Simulation summary

HSE06 run on perovskite InCrO3 (100), slab thickness = 8.0 Å (remark: not the ground state) finished: surface IP = 6.33 eV
r2SCAN run on GdY2Cu3In3 intermetallic in No. 38 finished: NN Cu–In separation = 2.72 Å, NN Y–Cu separation = 2.98 Å, NN Gd–Cu separation = 2.99 Å
r2SCAN with HSE06 band edges run on zinc blende silicon carbide, Sn_{C} finished: unpaired electron count at charge +1 = 1, unpaired electron count at charge 0 = 0.00
LDA run on tetragonal zirconium dioxide finished: volume per atom = 10.8 A^3/atom [measured: volume = 11.13 Å³/atom (diffraction)]
r2SCAN run on Ag6ZnAl intermetallic in No. 187 (remark: metallic, and in good metals electrons carry most of the heat) finished: Wiedemann–Franz electronic thermal conductivity at room temperature = 100 W/(m·K), bulk/shear modulus ratio = 4.31, v_l = 3.89 km s⁻¹, transverse speed of sound = 1.64 km s⁻¹, average sound velocity = 1.85 km s⁻¹, Debye temperature = 217 K, glass limit of κ_lat = 0.61 W/(m·K)
MS0 run on Pt5CuZn4 intermetallic in No. 123 finished: density of states within about 0.2 eV of the Fermi energy = 0.274 states/eV per atom
PBEsol run on Zr5In2Sn intermetallic in No. 139, fixed Ti5In2Sn cell finished: density of states within about 0.2 eV of the Fermi energy = 0.751 states/eV per atom
r2SCAN with HSE06 band edges run on 3R-LaCuO2, V_{O} (remark: further charges may be stable) finished: (2+/1+) charge transition level above the VBM = 1.53 eV, (2+/1+) charge transition level below the CBM = 2.33 eV, (1+/0) charge transition level above the VBM = 1.90 eV, (1+/0) charge transition level below the CBM = 1.96 eV